Calculated properties

kesterite CZTSe (space group I-4) by DFT (r2SCAN) → lowest Γ-point phonon frequency excluding acoustic modes (imaginary reported as negative) 60.95 cm-1, isotropic average of the lattice thermal conductivity tensor at 300 K 7.160 W/m-K, κ_lat ⊥ c at 300 K 7.097 W/m-K, κL along the c axis at 300 K 7.285 W/m-K, average lattice thermal conductivity of the isotopically pure crystal at 300 K 7.232 W/m-K [experiment: thermal conductivity = 3.3 W/(m K) (300 K), thermal conductivity = 3.2 W/(m K)]
Zr2S2SeTe (space group P3m1) by r²SCAN+rVV10 → lowest Γ-point phonon frequency excluding acoustic modes (imaginary reported as negative) 26.19 cm-1
MgLi2SiTe4 (space group I-42m) by DFT (r2SCAN) → lowest Γ-point phonon frequency excluding acoustic modes (imaginary reported as negative) 51.06 cm-1
CO2 (carbon dioxide) (space group I-4m2) by DFT (r2SCAN) → lowest Γ-point phonon frequency excluding acoustic modes (imaginary reported as negative) 190.5 cm-1, mean high-frequency relative permittivity 2.962, directionally averaged long-wavelength refractive index 1.721, optical birefringence (extraordinary minus ordinary) -0.002 [experiment: CO2 (solid, Pa-3): refractive index = 1.41 (at 589 nm)]
TiPtRu2Si4 (space group Pm) by MACE-MPA-0 (machine-learned potential) → lowest Γ-point phonon frequency excluding acoustic modes (imaginary reported as negative) 86.58 cm-1
AgAuSe2 (space group C2/m), on the lattice of AgAuS2 by DFT (r2SCAN) → lowest Γ-point phonon frequency excluding acoustic modes (imaginary reported as negative) 49.78 cm-1
Nb2CrMn (space group Fm-3m), -2% uniaxial strain parallel to [001] by PET-OMat-S (machine-learned potential) → lowest Γ-point phonon frequency excluding acoustic modes (imaginary reported as negative) 224.8 cm-1
TaReS2Se2 (space group P3m1) by rVV10 → lowest Γ-point phonon frequency excluding acoustic modes (imaginary reported as negative) 21.64 cm-1
Ga2AlBAs4 (space group P3m1), constrained to the Ga2AlBP4 lattice by hybrid DFT (HSE06) → lowest Γ-point phonon frequency excluding acoustic modes (imaginary reported as negative) 38.13 cm-1
MgScBi (space group P4/nmm) by SG4 → lowest Γ-point phonon frequency excluding acoustic modes (imaginary reported as negative) 62.52 cm-1
Ga2Sb4N3As3 (space group Pmm2), constrained to the Ga2Al4N3As3 lattice by PET-OMAD-S (machine-learned potential) → lowest Γ-point phonon frequency excluding acoustic modes (imaginary reported as negative) -212.5 cm-1
Mn5Fe (space group Cmmm) by DFT-PBEsol (remark: doubtful) → lowest Γ-point phonon frequency excluding acoustic modes (imaginary reported as negative) 162.0 cm-1